Simulation summary

Q: What does r2SCAN give for Cs2VOF5 [Cm]?
A: The calculated band gap is 3.25 eV.

Q: What does r2SCAN+U give for NaCrTi3O8 (sodium chromium titanium oxide) [Cm]?
A: The calculated band gap is 1.94 eV.

Q: What does HSE06@PBE give for AlB2P2As [I-4m2] (+0.5% uniaxial strain along [001])?
A: The calculated band gap is 1.24 eV.

Q: What does PBEsol give for the Zr4CN3 (010) surface [C2/m] (slab thickness = 8.1 Å)?
A: The calculated band gap is 0.00 eV.

Task: estimate the HSE06 result for LiH2(BH4) [Fdd2].
Answer: calculated band gap 7.31 eV

In the lab, Y2Ti2O5S2 (I4/mmm) shows a band gap of 1.9 eV.
Task: estimate the PBE result for Y2Ti2O5S2 [I4/mmm].
Answer: calculated band gap 0.80 eV

Task: estimate the r2SCAN+U result for Ca2V3O7 (calcium vanadium oxide) [P1].
Answer: calculated band gap 0.84 eV

Task: estimate the GW (G0W0 from PBEsol) result for ordered In0.75Ga0.25Se [P3m1].
Answer: calculated band gap 0.94 eV

When LaI3 (Cmcm) is measured, the band gap is 3.3 eV.
Q: What does HSE06 give for lanthanum triiodide [Fm-3m]?
A: The calculated band gap is 1.86 eV.

Task: estimate the r2SCAN result for Rb2Ca(CO3)2 [R-3m].
Answer: calculated band gap 5.22 eV

Q: What does LDA give for NbMo2 [P-3m1]?
A: The calculated band gap is 0.00 eV.

Task: estimate the DD-r2SCANH with spin-orbit coupling result for ordered Na0.5Li1.5ZnCl4 [R-3m].
Answer: calculated band gap 7.64 eV

Task: estimate the r2SCAN result for Li10CuO4(O2)2 [P1].
Answer: calculated band gap 1.10 eV

Task: estimate the r2SCAN result for UFe2B2 [I4/mmm].
Answer: calculated band gap 0.00 eV

Task: estimate the HSE06+D3 result for KNb3O6(SeO3)2 [R-3m].
Answer: calculated band gap 4.44 eV

Task: estimate the LDA result for Ag2GaAlO4 [Pc].
Answer: calculated band gap 0.45 eV